Calculated properties

When ordered BeS0.5Se0.5 (No. 115) (under an applied pressure of 4.5 GPa) is calculated with GGA-PBEsol, the mean atomic volume is 15 Å³/atom.
We ran r2SCAN+U on NpMnKO6 (No. 149) and found that its mean atomic volume is 16 Å³/atom.
We ran GGA-PBEsol on Sc5Ga3N8 (Pmmm) and found that its mean atomic volume is 11 Å³/atom.
We ran r²SCAN on ordered Mg0.6Zn0.4O (No. 166) ((0001) plane strained biaxially by -0.8%) and found that its mean atomic volume is 9 Å³/atom.
When SbB3N4 (Cm) is calculated with rev-vdW-DF2, the mean atomic volume is 12 Å³/atom.
We ran r²SCAN on Sn3Cd2O8 (No. 12) and found that its mean atomic volume is 14 Å³/atom.
When NbRuN (P4/nmm) is calculated with HSE, the mean atomic volume is 12 Å³/atom.
When Ga6InP4Sb3 (No. 8) is calculated with r²SCAN, the mean atomic volume is 24 Å³/atom.
We ran GGA-PBEsol on AgAu2InBi2 (P-4m2) and found that its mean atomic volume is 25 Å³/atom.
We ran r2SCAN+rVV10 on a random alloy of (SbxIn1−x)2S3 (x = 0.625) (No. 62) (remark: The cell didn't keep the structure that is given, since its atoms moved up to 1.2 Å from their sites, so its values are those of a distorted form) and found that its mean atomic volume is 24 Å³/atom.
When CaIrO3-type MgGeO3 ((010) plane strained biaxially by -1%) is calculated with GGA-PBEsol, the mean atomic volume is 9 Å³/atom. Measurements on unstrained MgGeO3 (C2/c) find a volume of 10.88 Å³/atom (293 K, diffraction).
When BaLaInSe4 (P21/m) is calculated with r2SCAN+rVV10, the mean atomic volume is 30 Å³/atom.
When Ga2Zn4CaSr5 (No. 156) is calculated with r²SCAN, the mean atomic volume is 28 Å³/atom.
We ran r²SCAN on Al2MgSi2 (No. 164) and found that its mean atomic volume is 19 Å³/atom.
We ran GGA-PBEsol on NiCu5Co4 (No. 10) (+1.6% uniaxial deformation along [100]) and found that its mean atomic volume is 11 Å³/atom.
When V2Nb2CN3 (Pmm2) is calculated with GGA-PBEsol, the mean atomic volume is 10 Å³/atom.
When ZrYLi2F8 (No. 82) is calculated with r²SCAN, the mean atomic volume is 12 Å³/atom.
When CdZnS2 (P-4m2) (at 0.5 GPa) is calculated with optPBE-vdW, the mean atomic volume is 23 Å³/atom.
We ran B3LYP on K2Mn(SO4)2·2H2O (No. 2) and found that its mean atomic volume is 13 Å³/atom. Experiment gives it a volume of 11.94 Å³/atom (diffraction).
We ran r²SCAN on TiK2Br6 (No. 87) and found that its mean atomic volume is 31 Å³/atom.
When PtSr5C2S2 (No. 8) is calculated with r²SCAN, the mean atomic volume is 28 Å³/atom.
When ordered Na2Se0.5S0.5 (No. 123) is calculated with LDA, the mean atomic volume is 23 Å³/atom.
When TaAs (No. 225) is calculated with SOGGA11, the mean atomic volume is 19 Å³/atom.
We ran r2SCAN+rVV10 on GeV2S7 (No. 1) and found that its mean atomic volume is 20 Å³/atom.
We ran PET-OMAD-S+D3(BJ) (machine-learned potential) on NbTaI6Br2 (No. 5) (+1.5% uniaxial deformation along [010]) and found that its mean atomic volume is 30 Å³/atom.
We ran vdW-DF3-opt2 on Ca2Ti2O5 (P4/mmm) and found that its mean atomic volume is 12 Å³/atom.
We ran EAM (force field) on Ni5Co (No. 12) and found that its mean atomic volume is 11 Å³/atom.
When Pt2Pd6Zr (No. 71) is calculated with r²SCAN, the mean atomic volume is 15 Å³/atom.
We ran r²SCAN on Hg3STe2 (Imm2) and found that its mean atomic volume is 32 Å³/atom.
We ran LDA on ordered Mo0.5W0.5C (No. 194) and found that its mean atomic volume is 10 Å³/atom.
We ran rVV10 on PdFe3O (No. 221) and found that its mean atomic volume is 12 Å³/atom.
When ScAuBaTe3 (No. 12) is calculated with r2SCAN+rVV10, the mean atomic volume is 31 Å³/atom.